Benchmark for wolframite-type MgWO4

Density
- lab: 6.89 g/cm³
- lab: 6841 kg/m³, or 6.841 g/cm³
- calculated, GGA-PBE: 6.666 g/cm³
- calculated, r²SCAN0: 7.02 g/cm³
- calculated, rev-vdW-DF2: 6.8 g/cm³
- calculated, HSE06: 6.89 g/cm³
- calculated, r²SCAN+rVV10: 6.96 g/cm³
- calculated, r²SCANh: 6.95 g/cm³
- calculated, r²SCAN+U: 6.89 g/cm³
- calculated, GGA-PBEsol: 6.877 g/cm³
- calculated, r²SCAN: 6.89 g/cm³
- calculated, derived from the RPA on the volume (on r²SCAN's orbitals): 6.91 g/cm³

Heat capacity at 300 K
- lab: 109.89 J/(mol K) (heat capacity, 298 K)
- lab: 109.08 J/(mol K) (heat capacity, 298.15 K, low-temperature calorimetry)
- lab: 26.14 cal/(mol K) (heat capacity, 298 K)
- calculated, PET-OMAD-S (machine-learned potential): 110.3 J/(K mol MgWO4)
- calculated, r²SCAN: 109.2 J/(K mol MgWO4)
- calculated, GGA-PBEsol: 109.7 J/(K mol MgWO4)
- calculated, r²SCAN+U, quasi-harmonic to first order, at constant pressure, with the electrons' part, if any: 109.2 J/(K mol MgWO4)

Highest zone-center phonon (calculated without LO-TO splitting)
- lab: 916.8 cm⁻¹ (wolframite, single crystal, Raman scattering)
- lab: 917 cm⁻¹ (Raman spectroscopy)
- calculated, PBE0: 942 cm⁻¹
- calculated, r²SCAN+D3: 927 cm⁻¹
- calculated, optB88-vdW: 893 cm⁻¹
- calculated, RPBE: 870 cm⁻¹
- calculated, HSE06+D3: 956 cm⁻¹
- calculated, HSE06: 941 cm⁻¹
- calculated, PBEsol, harmonic, on the crystal relaxed again in that: 902 cm⁻¹
- calculated, LDA: 919 cm⁻¹
- calculated, rev-vdW-DF2: 896 cm⁻¹
- calculated, r²SCAN: 921 cm⁻¹
- calculated, GGA-PBE: 883 cm⁻¹
- calculated, GGA-PBEsol: 901.9 cm⁻¹
- calculated, vdW-DF3-opt2: 898 cm⁻¹
- calculated, r²SCAN+D4: 926 cm⁻¹

Static dielectric constant
- lab: 18 (298 K, eps22 component, 5-500 kHz)
- calculated, PBE+D3: 14
- calculated, r²SCAN+U: 13.3
- calculated, B3LYP: 14.1
- calculated, r²SCAN: 13.3
- calculated, PBE0: 13.5
- calculated, GGA-PBE: 14.7
- calculated, r²SCANh: 13.1
- calculated, revPBE+D3: 13.9
- calculated, HSE06: 13.5
- calculated, HSE06+D3: 12.8
- calculated, PBE+U: 14.7
- calculated, r²SCAN+D3(BJ): 13.1
- calculated, GGA-PBEsol: 13.8
- calculated, LDA: 13.3

Entropy at 300 K
- lab: 101 J/(mol K) (standard entropy, 298 K)
- lab: 101.2 J/(mol K) (standard entropy, monoclinic, 298 K)
- lab: 101.12 J/(mol K) (standard entropy, 298 K)
- calculated, PET-OMAD-S (machine-learned potential): 103.7 J/(K mol MgWO4)
- calculated, GGA-PBEsol: 102.3 J/(K mol MgWO4)

Formation energy
- lab: -1516 kJ/mol, or -2.619 eV/atom (formation enthalpy, 298 K)
- lab: -345.2 kcal/mol, or -2.495 eV/atom (formation enthalpy, 298 K)
- calculated, optB86b-vdW: -2.616 eV/atom
- calculated, r²SCAN: -2.655 eV/atom
- calculated, HSE06: -2.453 eV/atom
- calculated, RPBE: -2.276 eV/atom
- calculated, BEEF-vdW: -2.463 eV/atom
- calculated, GGA-PBE: -2.436 eV/atom
- calculated, PBE0: -2.464 eV/atom
- calculated, revPBE+D3: -2.369 eV/atom
- calculated, MS2: -2.476 eV/atom
- calculated, BLYP: -2.609 eV/atom
- calculated, rev-vdW-DF2: -2.604 eV/atom
- calculated, LAK: -2.726 eV/atom
- calculated, GGA-PBEsol: -2.496 eV/atom
- calculated, LDA: -2.797 eV/atom